Computed values

layered LiNbO2, +3% uniaxial strain along [1-100] by DFT (r2SCAN) => atomic volume 9.7 Å^3/atom; vs expt.: unstrained LiNbO2 (P63/mmc): volume 9.66 Å³/atom (diffraction)
Ga3AlN3P (space group R3m) by DFT (r2SCAN) => atomic volume 13.2 Å^3/atom
Sn3PtS4Se2Te2 (space group P1) by HSE06+D3(BJ) => atomic volume 23.3 Å^3/atom
YScO3 (space group R-3) by DFT (r2SCAN) => atomic volume 13.0 Å^3/atom
V2Ir3 (space group I4/mmm) by DFT (r2SCAN) => atomic volume 14.1 Å^3/atom
In2GaP3 (space group I-4m2), at 2 GPa by DFT (r2SCAN) => atomic volume 23.2 Å^3/atom
WAlB (space group Cmcm) by DFT (r2SCAN) => atomic volume 11.5 Å^3/atom
NaCrPaS4 (space group Imma) by DFT (r2SCAN) => atomic volume 23.0 Å^3/atom
InPaO4 (space group P21212) by DFT (r2SCAN) => atomic volume 13.9 Å^3/atom
PbMg(CO3)2 (space group R-3) by DFT (r2SCAN) => atomic volume 11.6 Å^3/atom
CuZr (space group Cm), -4.5% uniaxial strain along [001] by DFT (r2SCAN) => atomic volume 17.2 Å^3/atom
Nb2MoAl9 (space group Fmmm) by DFT (PBEsol) => atomic volume 15.4 Å^3/atom
TiAu4Al (space group Cmmm) by DFT (r2SCAN) => atomic volume 16.6 Å^3/atom
Ti2Ni2Pd2InAl (space group P-4m2) by DFT (r2SCAN) => atomic volume 14.5 Å^3/atom
Sr2VN3 (space group C2/c) by DFT (r2SCAN) => atomic volume 16.1 Å^3/atom
GaSi2 (space group C2/c) by DFT (r2SCAN) => atomic volume 20.1 Å^3/atom